composition	volume of the unit cell (measured) [Å³]
H5C2N (P21/c, Z = 4, 293 K, diffraction)	257